Simulation summary

At the LDA level, niobium oxide diiodide (NbOI$_{2}$) (space group C2/m) shows a theoretical bandgap of 0.56 eV. As measured, NbOI2 (C2) has an optical gap of 1.74 eV (nanostructure, 100 nm, optical absorption). At the HSE06 level, double perovskite La$_{2}$MgZrO$_{6}$ shows a theoretical bandgap of 5.94 eV. At the PBEsol level, TaV$_{2}$ (space group Cmmm) (uniaxial [100] strain of +1.6%, laterally clamped) shows a theoretical bandgap of 0.00 eV. When unstrained TaV2 (C-15, Fd-3m) is measured, the band gap is 0 eV (a metal, no gap). At the r2SCAN level, BaAg$_{2}$GeAs (space group I4mm) shows a theoretical bandgap of 0.00 eV. According to G0W0 with spin-orbit coupling, Hg$_{4}$Zn$_{3}$BeSe$_{8}$ (space group P1) has a theoretical bandgap of 1.30 eV. According to HSE06, AgCuAl$_{2}$S$_{4}$ (space group I$\bar{4}$2m) has a theoretical bandgap of 2.64 eV. At the HSE06 level, high carnegieite (NaAlSiO$_{4}$) shows a theoretical bandgap of 6.31 eV. According to HSE06, SnP$_{2}$O$_{6}$F$_{2}$ (space group P$\bar{3}$) has a theoretical bandgap of 6.64 eV. According to HSE06, Cu$_{2}$SiSe$_{3}$ (space group Cc) has a theoretical bandgap of 1.42 eV. At the HISS+SOC level, CdHg$_{3}$ZnTe$_{5}$ (space group R3m) shows a theoretical bandgap of 0.35 eV. At the HSE06 level, calcium arsenate (Ca$_{3}$(AsO$_{4}$)$_{2}$) (space group R$\bar{3}$m) shows a theoretical bandgap of 6.14 eV. At the HSE06 level, Rb$_{4}$H$_{2}$O$_{2}$BrCl (space group Pm) shows a theoretical bandgap of 4.99 eV. According to HSE06, CsLi2ICl2 (space group P21/m) has a theoretical bandgap of 5.98 eV. According to HSE06, yttrium oxytelluride (Y$_{2}$O$_{2}$Te) (space group I4/mmm) has a theoretical bandgap of 1.65 eV. According to HSE06, SrSn$_{3}$Te$_{4}$ (space group Cmmm) has a theoretical bandgap of 0.50 eV. According to r2SCAN, Lu2Mg3O6 (space group Cmc21) has a theoretical bandgap of 4.53 eV.